Within rVV10, h-BN [P63/mmc] is found to have a computed energy gap of 4.17 eV. In experiments on it, the band gap is 6.08 eV (hexagonal layered, two-photon excitation spectroscopy).
Within PET-OMat-S (machine-learned potential), RhAu [#141] (on the lattice of RhPt) is found to have a min. optical phonon freq. at Γ (imag. as negative) of 140.1 1/cm.